Calculated properties

Ag3AuZn3 (Cmmm) by r²SCAN => E_above_hull 72 meV per atom, cohesive energy Ec 2.38 eV per atom, D(EF) 0.26 per eV per atom, γ_band 4.34 mJ/(mol K²), crystallographic density Dx 10.12 g/cc, E_form (SOC) -0.040 eV per atom
IrScSi (Pnma) by r²SCAN => E_above_hull 0.0 meV per atom, cohesive energy Ec 6.51 eV per atom, D(EF) 0.26 per eV per atom, γ_band 1.83 mJ/(mol K²), crystallographic density Dx 9.23 g/cc, E_form (SOC) -1.227 eV per atom
CoIn2Ni2 (P3m1) by PBEsol+DMFT => Sommerfeld parameter γ 28.630 mJ/(mol K²)
AgCu4Ni (Amm2) by PBEsol+DMFT => Sommerfeld parameter γ 6.762 mJ/(mol K²)
Al3CrSc2 (R-3m) by r²SCAN => E_above_hull 0.0 meV per atom, cohesive energy Ec 4.18 eV per atom, D(EF) 0.66 per eV per atom, γ_band 9.30 mJ/(mol K²), crystallographic density Dx 3.44 g/cc
GePt3Sr (I4mm) by r²SCAN => E_above_hull 14 meV per atom, cohesive energy Ec 5.35 eV per atom, D(EF) 0.27 per eV per atom, γ_band 3.15 mJ/(mol K²), crystallographic density Dx 12.83 g/cc, E_form (SOC) -0.771 eV per atom
Co2NiPd4Pt (Pm) by PBEsol+DMFT => Sommerfeld parameter γ 161.76 mJ/(mol K²)
hexagonal Li2O2 by harmonic phonons in HSE06 (as a correction to r²SCAN's) => lattice vibrational entropy at 298 K from HSE06 harmonic phonons 60.8 J/(mol K), heat capacity at 298 K in the harmonic approximation (HSE06) 73.2 J/(mol K), high-to-low edge ratio of the lowest-lying vibrational band gap with the HSE06 hybrid functional (1 for a gapless spectrum) 1.27, maximum HSE06 phonon frequency at Γ (no NAC) 908 1/cm, HSE06 imaginary soft-mode frequency (most negative value, 0 if none) 0 1/cm, wavenumber of the lowest-lying q = 0 optical phonon at the HSE06 level (negative for an unstable mode) 128 1/cm; vs observed: standard entropy 58.2 J/(mol K) (hexagonal, 298 K), heat capacity 70.6 J/(mol K) (298 K), highest zone-centre phonon 790 cm⁻¹ (powder, Raman)
As2BaSn2 (R-3m) by r²SCAN+rVV10 => E_above_hull 0.0 meV per atom, cohesive energy Ec 3.72 eV per atom, D(EF) 0.009 per eV per atom, γ_band 0.10 mJ/(mol K²), crystallographic density Dx 5.96 g/cc, E_form (SOC) -0.658 eV per atom
BaCu4Y3 (Pmmm), element: Ba by a learned potential, harmonic, at constant volume, without any electrons' part, on a structure that the potential relaxed and DFT didn't => harmonic heat capacity at 298 K by a learned potential 193.6 J/(mol K)
Ac2BaMn2O7 (I4/mmm) by r²SCAN+U => E_above_hull 1 meV per atom, D(EF) 0.08 per eV per atom, γ_band 2.4 mJ/(mol K²), crystallographic density Dx 8.01 g/cc, E_form (SOC) -2.995 eV per atom
Ir3Mn (P-6m2) by PBEsol+DMFT => Sommerfeld parameter γ 9.880 mJ/(mol K²)
B2Ca2Rh5Ti (P4/mbm) by r²SCAN => E_above_hull 18 meV per atom, cohesive energy Ec 5.51 eV per atom, D(EF) 0.29 per eV per atom, γ_band 6.8 mJ/(mol K²), crystallographic density Dx 7.84 g/cc
shandite Co3S2Sn2 by r²SCAN => S_vib(50 K) 18.2 J/(mol K), S_vib(100 K) 64.4 J/(mol K), S_vib(200 K) 147.0 J/(mol K), S_vib(298 K) 206.5 J/(mol K), S_vib(600 K) 322.0 J/(mol K), S_vib(1000 K) 409.5 J/(mol K)
BaSrPd2Ga2 (P-3m1) by r²SCAN => E_above_hull 55 meV per atom, cohesive energy Ec 3.61 eV per atom, D(EF) 0.64 per eV per atom, γ_band 9.06 mJ/(mol K²), crystallographic density Dx 6.19 g/cc
NbNiPtTa (P4mm) by r²SCAN => E_above_hull 82 meV per atom, cohesive energy Ec 6.61 eV per atom, D(EF) 0.50 per eV per atom, γ_band 4.72 mJ/(mol K²), crystallographic density Dx 14.06 g/cc, E_form (SOC) -0.422 eV per atom